Calculated properties

Q: What does HSEsol give for Ca1 Ge2 Y1 Zn2 (space group #164)?
A: The volume is 20.5 Å³/atom.

Q: What does PBEsol give for Ca1 Cu1 Sb1 (space group #194)?
A: The volume is 22.5 Å³/atom.
Experimentally, it has a volume of 23.29 Å³/atom (diffraction).

Q: What does r2SCAN+U give for cobalt(II) metavanadate (CoV2O6) (space group #15)?
A: The volume is 13.3 Å³/atom.
Experiment gives CoV2O6 (C2) a volume of 11.12 Å³/atom (diffraction).

Q: What does r²SCAN give for Mn1 Ta2 (space group #139)?
A: The volume is 15.5 Å³/atom.

Q: What does MACE-MPA-0 (machine-learned potential) give for strontium aluminum tantalate (Sr2AlTaO6) (space group #123)?
A: The volume is 12.4 Å³/atom.

Task: estimate the r2SCAN+rVV10 result for La2GeP (space group Cmcm).
Answer: volume 27.5 Å³/atom

Task: estimate the r²SCAN result for Ce1 Ru3 Y3 (space group #160).
Answer: volume 21.9 Å³/atom

Q: What does r²SCAN give for Ag1 Cr1 Ir2 (space group #123)?
A: The volume is 14.5 Å³/atom.

Task: estimate the r2SCAN+rVV10 result for S2 Se4 Ta2 W1 (space group #156).
Answer: volume 21.5 Å³/atom

Q: What does PBEsol give for C40 tantalum digermanide (under 10 GPa)?
A: The volume is 15.0 Å³/atom.
Experimentally, TaGe2 (P6222) at ambient pressure has a volume of 15.79 Å³/atom (diffraction).

Task: estimate the HSE06 result for Mg2TiSiN4 (space group Pm).
Answer: volume 11.4 Å³/atom

Task: estimate the r2SCAN+rVV10 result for a random solid solution of In0.233La0.767Te (space group #225).
Answer: volume 34.4 Å³/atom

Q: What does r²SCAN give for Ag6 Ca12 Sn1 (space group #204)?
A: The volume is 30.3 Å³/atom.

Q: What does rev-vdW-DF2 give for AgCoCl3 (space group Cmc21)?
A: The volume is 23.3 Å³/atom.

Task: estimate the r²SCAN result for Ba1 Li2 P4 (space group #70).
Answer: volume 20.5 Å³/atom

Q: What does r²SCAN give for Cu1 Rh5 Zr6 (space group #71)?
A: The volume is 17.6 Å³/atom.

Q: What does r2SCAN+rVV10 give for Ag1 La3 Se7 Sn1 (space group #173)?
A: The volume is 26.5 Å³/atom.

Task: estimate the r2SCAN+rVV10 result for Na2CeGeTe4 (space group P2/m).
Answer: volume 30.7 Å³/atom

Q: What does BEEF-vdW give for Mn1 Ni1 Sc2 (space group #123)?
A: The volume is 16.6 Å³/atom.

Q: What does optB86b-vdW give for TaCo2 (space group Fd-3m)?
A: The volume is 12.4 Å³/atom.
In the lab, it shows a volume of 12.59 Å³/atom (diffraction).

Q: What does LDA give for Cs1 Rb1 Se1 (space group #216)?
A: The volume is 42.3 Å³/atom.

Q: What does r2SCAN+rVV10 give for Ca1 Pb4 S5 (space group #71)?
A: The volume is 25.6 Å³/atom.

Q: What does r²SCAN give for Rh1 Y1 Zn1 (space group #63)?
A: The volume is 18.8 Å³/atom.

Task: estimate the r2SCAN+rVV10 result for rock-salt lanthanum monoarsenide (space group #225).
Answer: volume 29.4 Å³/atom
Measurements on it find a volume of 28.72 Å³/atom (diffraction).

Q: What does HISS give for Au1 Fe4 Zr1 (space group #216) ((001) biaxial strain, ε = -1%)?
A: The volume is 14.8 Å³/atom.

Q: What does r²SCAN give for CaCuAs2 (space group Cmcm)?
A: The volume is 19.8 Å³/atom.

Q: What does MACE-MPA-0 (machine-learned potential) give for Pb2CdSnTe4 (space group R3m) (at 1 GPa)?
A: The volume is 32.2 Å³/atom.

Task: estimate the PBEsol result for Ge1 In2 O6 Zn1 (space group #146) (-2.4% strain applied along the [0001] axis).
Answer: volume 11.0 Å³/atom

Task: estimate the PET-OMAD-S (machine-learned potential) result for ordered Pt2Al2.5In0.5 (space group #8).
Answer: volume 16.5 Å³/atom

Task: estimate the r²SCAN result for Au1 Sb1 Se2 (space group #166).
Answer: volume 30.5 Å³/atom

Task: estimate the HSE06+D3(BJ) result for C8H18N2O4 (space group #12).
Answer: volume 8.2 Å³/atom
Experiment gives it a volume of 8.38 Å³/atom (298 K, diffraction).

Q: What does r2SCAN-L give for β-carborundum?
A: The volume is 10.3 Å³/atom.
In the lab, SiC (F-43m) shows a volume of 10.35 Å³/atom (diffraction).